Compound	Symmetry	Case	Method	Remark	Result	measured
LiF	Fm-3m	under biaxial strain of -1% in the (111) plane	PET-MAD-S 1.6 (machine-learned potential)	-	volume per atom 7.9 Å³/atom	unstrained LiF (Fm-3m): volume = 8.17 Å³/atom (diffraction)
U₂BC₂	Cmcm	-	r²SCAN	-	net magnetization 0.00 μB/atom	-
SnCuO₂	P4mm	two-dimensional structure, 2-layer stack	PBEsol	doubtful: it includes the strain energy of another functional's geometry	energy of cleavage 0.08 J/m^2	-
NaMgAs	P4/nmm	under biaxial strain of +1% in the (001) plane	PBEsol	-	lattice parameter a 4.420 Å; c-axis length 7.075 Å; ρ_calc 2.937 g/cm^3; mean nearest-neighbour distance 2.777 Å; shortest center-to-vertex distance in the Na coordination polyhedron 2.952 Å; longest Na–neighbour distance in the first coordination sphere 3.654 Å	unstrained NaMgAs (P4/nmm): a = 4.417, c = 7.13 Å (diffraction)
CdPd	P-6m2	-	r²SCAN	doubtful	λ 0.234	-
ordered Ta₀.₅Nb₀.₅C	P-3m1	-	PBEsol	-	lattice parameter a 3.111 Å; c-axis length 5.521 Å; ρ_calc 10.69 g/cm^3; mean nearest-neighbour distance 2.258 Å	-
NaLiSiO3	Cc	-	r²SCAN	-	G 44.9 GPa; Young's modulus 112 GPa	-
ordered BiBr₀.₂₅Cl₀.₇₅	Cm	-	r2SCAN+D4	-	volume per atom 32.9 Å³/atom	-
S–Ge in 3 µm of silicon, doped to 1.2e15 cm⁻³	-	-	VASP (PBE, one k-point)	-	position of the first defect level above the top of the valence band 0.369 eV; depth of the last defect level below the CBM 0.447 eV	-
Ni₃Pb₂As₂	R-3m	-	r²SCAN	-	net magnetization 0.00 μB/atom	-
Li₂WO₄-IV	C2/c	-	r²SCAN	-	ρ_calc 6.04 g/cm^3; formation energy ΔEcp relative to the most competing phases 7 meV atom⁻¹; atomization energy per atom 5.63 eV per atom	-
Li₂TiVO₄	P2/m	-	r2SCAN+U	-	volume per atom 9.1 Å³/atom	-
SrNiN	P42/mmc	-	r²SCAN	-	formation energy per atom -0.64 eV per atom	-
Ce₃Ni₂Si₈	Cmmm	-	PBE	-	ρ_calc 5.65 g/cm^3; formation energy ΔEcp relative to the most competing phases 42 meV atom⁻¹; atomization energy per atom 5.16 eV per atom; DOS(EF) 1.25 per eV per atom	-
tetragonal PtS	-	uniaxial strain ∥ [001]: +1%	PBEsol	-	volume per atom 18.3 Å³/atom	unstrained PtS (P42/mmc): volume = 18.36 Å³/atom (diffraction)
K₂PdPb	Fm-3m	-	HSE06 with spin-orbit coupling	-	HSE06+SOC band gap 0.00 eV; topologically nontrivial band gap calculated with HSE06 0.00 eV	-
FeOCl-type TiNBr	-	-	r²SCAN	-	electron effective mass 0.43 mₑ	-
GaAl₂N₂P	P2₁	uniaxial strain ∥ [100]: +2%	HSE06@PBE	-	calculated energy gap 3.53 eV	-
ordered Zr₀.₅Ti₀.₅Si₂	F222	(1 1 0) facet, 4.3 Å thick	RPBE	-	calculated energy gap 0.00 eV	-
CaRh₂O₄	Pmmn	temperature: 300, grain: 20	r²SCAN	-	r2SCAN Boltzmann-transport lattice thermal conductivity κl along the best-conducting direction at 300 K 42.55 W/(m·K); isotopically pure average lattice thermal conductivity at 300 K (r2SCAN, BTE) 27.02 W/(m·K); Γ_4ph/Γ_total of heat-carrying phonons at 300 K (r2SCAN, BTE) 5 %; thermal-conductivity-weighted median phonon mean free path at 300 K from r2SCAN BTE calculations 51.6 nm	-
AuCuIn	F-43m	on the lattice of AuAgIn	PET-MAD-S 1.6 (machine-learned potential)	-	VRH shear modulus G 0.63 GPa; VRH-averaged elastic modulus E 1.87 GPa; elastic tensor component C11 52.22 GPa; elastic tensor component C12 51.47 GPa; elastic tensor component C44 0.88 GPa; VRH Poisson's ratio 0.494	-
Ru₃Mo	Pm-3m	-	CHGNet 0.3.0 (machine-learned potential)	-	incompressibility 268 GPa	-
Ba₃La₃Rh₁₁	P3m1	-	PBE	-	volume per atom 21.2 Å³/atom	-
Li₂MgTl	Fm-3m	-	PBEsol	-	near-Fermi-level density of states (DOS, window half-width ≈ 0.2 eV) 0.307 states/eV per atom; ⟨vF⟩ 10.04 10⁵ m/s; VRH shear modulus G 19.91 GPa; VRH-averaged elastic modulus E 49.04 GPa; elastic tensor component C11 39.59 GPa; elastic tensor component C12 25.90 GPa	-